First-principles data

According to HSE06, tetragonal Ru<sub>2</sub>Ge<sub>3</sub> (at 6 GPa) has a lattice constant a of 5.657 Å, a lattice constant c of 9.120 Å, a density of 9.560 g/cm³, a mean distance to the nearest neighbour of 2.376 Å, a shortest distance from Ge to its first shell of neighbours of 2.351 Å and a longest distance from Ge to its first shell of neighbours of 2.574 Å. In experiments on Ru2Ge3 (orthorhombic Ru2Ge3 type, Pbcn) at ambient pressure, the density is 9.23 g/cm³ (X-ray density). In experiments on Ru2Ge3 (tetragonal Ru2Si3 type, P-4c2) at ambient pressure, a = 5.709 Å (x-ray diffraction).
According to PBEsol, L10 PtFe (remark: not the ground state) has a lattice constant a of 2.702 Å, a lattice constant c of 3.650 Å, a density of 15.63 g/cm³, a mean distance to the nearest neighbour of 2.642 Å, a shortest distance from Fe to its first shell of neighbours of 2.642 Å and a longest distance from Fe to its first shell of neighbours of 2.702 Å. Experimentally, it has a = 2.719, c = 3.722 Å (CuAu type (L1_0), primitive tetragonal cell, c/a = 1.369). Experimentally, PtFe (tetraferroplatinum, tetragonal, P4/mmm) has a density of 15.16 g/cm³.
According to PBEsol, Co3 Fe8 Ni3 Pt2 (space group Amm2) (-1.6% biaxial strain in the (100) plane) has a lattice constant a of 2.629 Å, a lattice constant b of 5.047 Å, a lattice constant c of 27.35 Å, a density of 10.89 g/cm³, a mean distance to the nearest neighbour of 2.459 Å and a shortest distance from Co to its first shell of neighbours of 2.414 Å.
At the r2SCAN level, Cd2 Cu1 In1 Se4 (space group Cm) shows a lattice constant a of 15.69 Å, a lattice constant b of 4.223 Å, a lattice constant c of 7.298 Å, a density of 5.581 g/cm³, a mean distance to the nearest neighbour of 2.531 Å and a β of the conventional cell of 117.7 °.
According to PBEsol, Fe1 Ni4 Pd4 (space group C2/m) (+1% biaxial strain in the (100) plane) has a lattice constant a of 8.058 Å, a lattice constant b of 3.769 Å, a lattice constant c of 7.845 Å, a density of 10.44 g/cm³, a mean distance to the nearest neighbour of 2.543 Å and a shortest distance from Fe to its first shell of neighbours of 2.589 Å.
According to r2SCAN, Ge1 Si5 Sn4 (space group R3m) has a lattice constant a of 4.190 Å, a lattice constant c of 51.22 Å, a density of 4.400 g/cm³, a mean distance to the nearest neighbour of 2.451 Å, a shortest distance from Sn to its first shell of neighbours of 2.579 Å and a longest distance from Sn to its first shell of neighbours of 2.833 Å.
According to HSE06+D3, a sheet of PbZnSeTe (two layers, turned 180°, Se over a hollow) has a lattice constant a of 4.268 Å, a mean distance to the nearest neighbour of 2.683 Å, a height between the outermost atoms of 13.13 Å and a spacing of the two layers' centres of 8.159 Å.
According to r2SCAN, Co5 Fe1 Ga6 (space group Immm) has a lattice constant a of 4.021 Å, a lattice constant b of 5.696 Å, a lattice constant c of 12.06 Å, a density of 9.247 g/cm³, a mean distance to the nearest neighbour of 2.455 Å and a shortest distance between two atoms of 2.452 Å.
According to r2SCAN, Al2 In4 Sr3 (space group C2/m) has a lattice constant a of 11.84 Å, a lattice constant b of 4.887 Å, a lattice constant c of 9.473 Å, a density of 4.913 g/cm³, a mean distance to the nearest neighbour of 2.991 Å and a β of the conventional cell of 106.9 °.
At the r2SCAN level, Cu<sub>Co</sub> in Co1 Pt7 (space group Fm-3m) (1 in 4) shows a lattice constant a of 7.816 Å, a mean distance from the doped site to its 12 nearest neighbours of 2.770 Å and a change in volume per atom of -0.163 %.
According to HSE06, As1 Ga14 In2 P15 (space group Pm) has a lattice constant a of 7.831 Å, a lattice constant b of 7.831 Å and a lattice constant c of 11.06 Å.
At the r2SCAN+D3(BJ) level, Al1 Ga1 S3 (space group Cmc2<sub>1</sub>) shows a lattice constant a of 3.594 Å, a lattice constant b of 18.47 Å, a lattice constant c of 5.864 Å, a density of 3.291 g/cm³, a mean distance to the nearest neighbour of 2.275 Å and a mean distance from S to its 3 nearest neighbours of 2.355 Å.
According to r2SCAN, Co1 In2 (space group P4/mmm) has a lattice constant a of 4.453 Å, a lattice constant c of 2.900 Å, a density of 8.332 g/cm³ and a mean distance to the nearest neighbour of 2.657 Å. As measured, Co1 In2 (CuMg2 type, Fddd) has a density of 8.68 g/cm³.
At the HSE06 level, Al2 Mg1 Se4 (space group I-42m) shows a lattice constant a of 5.453 Å, a lattice constant c of 11.90 Å, a density of 3.700 g/cm³, a mean distance to the nearest neighbour of 2.431 Å and a mean distance from Se to its 3 nearest neighbours of 2.461 Å.
According to r2SCAN+rVV10, Fe7C3 (space group Pnma) has a lattice constant a of 4.487 Å, a lattice constant b of 6.839 Å and a lattice constant c of 11.786 Å. In experiments on it, a = 4.537, b = 6.892, c = 11.913 Å (diffraction, on the paper's own axes).
According to r2SCAN, As1 N6 P1 Zn4 (space group Cm) (-1% biaxial strain in the (010) plane) has a lattice constant a of 5.455 Å, a lattice constant b of 9.526 Å, a lattice constant c of 4.996 Å, a density of 5.776 g/cm³, a mean distance to the nearest neighbour of 1.789 Å and a shortest distance from P to its first shell of neighbours of 1.617 Å.
According to r2SCAN, B4 Nb3 (space group Immm) has a lattice constant a of 3.145 Å, a lattice constant b of 3.303 Å, a lattice constant c of 14.09 Å, a density of 7.304 g/cm³, a mean distance to the nearest neighbour of 2.071 Å and a shortest distance from Nb to its first shell of neighbours of 2.371 Å. In experiments on it, a = 3.137, b = 3.305, c = 14.82 Å (diffraction, on the paper's own axes) and the density is 7.3 g/cm³.